First-principles data

Q: What does r2SCAN give for tetragonal LiSrAgGeS4 [#82]?
A: The formation energy relative to the convex hull is 1 meV/atom, the cohesive energy is 3.90 eV atom⁻¹ and the crystal density is 3.85 g/cm^3.

Q: What does r2SCAN give for CrVO4-type indium vanadate (+1.6% strain along [100], no Poisson relaxation) (remark: without LO-TO splitting)?
A: The highest phonon wavenumber at q = 0 (without LO–TO splitting) is 941 cm^-1.
In the lab, unstrained InVO4 (Cmcm) shows a highest zone-centre phonon of 918 cm⁻¹ (Raman).